Simulation summary

tetragonal Cu₂Ti₂GeSiAs₂ (P4̄m2); r2SCAN meta-GGA; convex hull distance ΔE_hull 75 meV per atom; energy of cohesion 4.41 eV per atom; N(EF) 0.22 per eV per atom; bare Sommerfeld coefficient 4.24 mJ/(mol K²); D_calc 6.62 g/cm^3
VPd2Ag (I4/mmm), on the lattice of VPd2Cu; PBEsol+DMFT; coefficient of the T-linear term in the electronic heat capacity 27.604 mJ/(mol K²)
orthorhombic MgSO₄ (Cmcm); r2SCAN meta-GGA; CV at 50 K 9.6 J/(mol K); CV at 100 K 34.8 J/(mol K); CV at 200 K 71.4 J/(mol K); CV at 298 K 94.2 J/(mol K); CV at 600 K 127.2 J/(mol K); CV at 1000 K 140.4 J/(mol K) [measured: MgSO4 (phase not stated): heat capacity 96.5 J/(mol K) (298 K)]
tetragonal Pd₄Ni₅ (I4/mmm); r2SCAN meta-GGA; convex hull distance ΔE_hull 31 meV per atom; energy of cohesion 4.39 eV per atom; N(EF) 1.12 per eV per atom; bare Sommerfeld coefficient 23.85 mJ/(mol K²); D_calc 10.49 g/cm^3
Sc2CuAl (P4/mmm); r2SCAN meta-GGA; convex hull distance ΔE_hull 13 meV per atom; energy of cohesion 4.27 eV per atom; N(EF) 0.63 per eV per atom; bare Sommerfeld coefficient 5.88 mJ/(mol K²); D_calc 4.11 g/cm^3
Zr3CoAl2C (Fd-3m); r2SCAN meta-GGA; convex hull distance ΔE_hull 0.0 meV per atom; energy of cohesion 5.91 eV per atom; N(EF) 0.60 per eV per atom; bare Sommerfeld coefficient 9.87 mJ/(mol K²); D_calc 6.00 g/cm^3
cubic AlY₃N (Pm3̄m); r2SCAN meta-GGA; isotropically averaged linear thermal expansion coefficient (TEC) at 300 K 8.049 ppm/°C; Grüneisen parameter at 300 K 1.297; Cp at 300 K 114.90 J/(mol K); standard entropy at 298.15 K 146.90 J/(mol K)
2H-NbS₂, double counting: fixed, bands: r2scan, kelvin: 600; r²SCAN+DMFT at 600 K with a fixed double counting, paramagnetic; theoretical paramagnetic-phase band gap from dynamical mean-field theory 0.0 eV; m*/m_DFT from DMFT 1.20; linear specific-heat coefficient γ (DMFT, per f.u.) 7.6 mJ/(mol K²); largest long-lived local moment of the paramagnet along a single axis from dynamical mean-field theory 0.24 μ_B; largest equal-time local moment along one axis in DMFT 1.68 μ_B [measured: NbS2 (2H, P63/mmc): Sommerfeld coefficient 18 mJ/(mol K²) (approximate value); NbS2 (P63/mmc): band gap 0 eV (a metal, no gap)]
V-phase AlSc₂Si₂; r²SCAN, harmonic; edge wavenumber ratio ν_high/ν_low for the first gap in the r2SCAN lattice vibration spectrum (1 in the absence of a gap) 1.16; zero-point energy (ZPE) calculated with r2SCAN 47.2 meV per atom; vib. entropy (298 K, r2SCAN) 115.0 J/(mol K)
monoclinic NiFeY₅ (Cc), double counting: fixed, bands: pbesol, kelvin: 600; PBEsol+DMFT at 600 K with a fixed double counting; proportion of states on the magnetic ions at the poorer edge of the DMFT band gap, defined as 0 if the gap is absent or set by a broad band 0.00 %; electronic heat capacity coefficient by DMFT 24.5 mJ/(mol K²)
orthorhombic AgCoW₂ (Pmm2), at 4 GPa; PBEsol+DMFT; coefficient of the T-linear term in the electronic heat capacity 9.924 mJ/(mol K²)
BaNiGe3 (I4mm); PBEsol+DMFT; coefficient of the T-linear term in the electronic heat capacity 4.820 mJ/(mol K²)